DFT results

strontium cobalt oxide (SrCoO3) (C2221)
functional: r2SCAN+U
magnetic moment: 0.00 Bohr magnetons per atom
expt.: SrCoO3 (cubic perovskite, Pm-3m): saturation moment per atom 0.5 μB

intermetallic RhNi4Cu4 (I4/mmm), (100)-oriented surface, film thickness 7.6 Å
functional: WC
magnetic moment: 0.31 Bohr magnetons per atom

Mg6Cd23SnSe30 (P1)
functional: HSEsol
magnetic moment: 0.00 Bohr magnetons per atom

intermetallic CrRh6Ir (P4/mmm)
functional: r2SCAN
magnetic moment: 0.00 Bohr magnetons per atom

Cs4Bi2MnCl12 (R-3m)
functional: r2SCAN+U+rVV10
magnetic moment: 0.00 Bohr magnetons per atom

MgFeCo2C (C2/m)
functional: r2SCAN
magnetic moment: 0.00 Bohr magnetons per atom

intermetallic FeNi4Pt (C2/m)
functional: r2SCAN
magnetic moment: 1.06 Bohr magnetons per atom

zirconium phosphide (ZrP5) (P21/m)
functional: r2SCAN
magnetic moment: 0.00 Bohr magnetons per atom

copper cobalt fluoride (CuCoF3) (P-1)
functional: r2SCAN+U
remark: the magnetic order is undecided
magnetic moment: 0.01 Bohr magnetons per atom

intermetallic CrPt5, slab model of the (010) surface, with a thickness of about 12 Å
functional: r2SCAN
magnetic moment: 0.51 Bohr magnetons per atom

strontium molybdenum oxide (SrMo2O5) (Pmma)
functional: r2SCAN
magnetic moment: 0.00 Bohr magnetons per atom

intermetallic FePd12Sn3 (P4/mmm)
functional: r2SCAN
magnetic moment: 0.30 Bohr magnetons per atom

titanium silver germanide (Ti3Ag2Ge3) (P1)
functional: r2SCAN
magnetic moment: 0.00 Bohr magnetons per atom

bismuth copper cobalt oxide (Bi2CuCoO6) (C2/m)
functional: r2SCAN+U+rVV10
magnetic moment: 0.00 Bohr magnetons per atom

Sc2Mg3Ag3 (P4/mmm)
functional: r2SCAN
magnetic moment: 0.00 Bohr magnetons per atom

rutile CuF2 (P42/mnm)
functional: PBEsol+SOC
remark: not the ground state
magnetic moment: 0.00 Bohr magnetons per atom

intermetallic Y2Co3Ru (P63/mmc)
functional: r2SCAN
magnetic moment: 0.00 Bohr magnetons per atom

MoSbO4 (I41md)
functional: r2SCAN+U
magnetic moment: 0.00 Bohr magnetons per atom

InGaTe3 (Cm)
functional: r2SCAN
magnetic moment: 0.00 Bohr magnetons per atom

CsCl-type USb, (110)-oriented surface, film thickness 13.0 Å
functional: r2SCAN
magnetic moment: 1.55 Bohr magnetons per atom

tin niobium oxide (SnNb2O5) (P21/c)
functional: r2SCAN+rVV10
magnetic moment: 0.00 Bohr magnetons per atom

rubidium manganese indium bromide (Rb3MnIn3Br8) (R-3m)
functional: r2SCAN+U+rVV10
magnetic moment: 0.33 Bohr magnetons per atom

francium europium chromium fluoride (FrEu2Cr2F11) (I4/mmm)
functional: r2SCAN+U
magnetic moment: 0.48 Bohr magnetons per atom

LiTl11Pa4F32 (P1)
functional: PBE0
magnetic moment: 0.00 Bohr magnetons per atom

BaCeCuTeS2 (Cmcm)
functional: r2SCAN+rVV10
magnetic moment: 0.00 Bohr magnetons per atom

zinc-blende Ge0.5Si0.5 (F-43m)
functional: HSE06
magnetic moment: 0.00 Bohr magnetons per atom

Pr2PtGeRu2O12 (P312)
functional: r2SCAN+rVV10
remark: 4f moments left out
magnetic moment: 0.00 Bohr magnetons per atom

chromium palladium antimonide (CrPd15Sb4) (P4/mmm)
functional: r2SCAN
magnetic moment: 0.00 Bohr magnetons per atom

MgFeAlS4 (P3m1)
functional: r2SCAN+rVV10
magnetic moment: 0.00 Bohr magnetons per atom

BaSc(AsO4)2 (C2/m)
functional: r2SCAN
magnetic moment: 0.08 Bohr magnetons per atom

cerium manganese uranium oxide (CeMn2UO8) (I-4)
functional: r2SCAN+U
magnetic moment: 0.67 Bohr magnetons per atom

Cu3PdCl8 (C2/m)
functional: r2SCAN+rVV10
magnetic moment: 0.00 Bohr magnetons per atom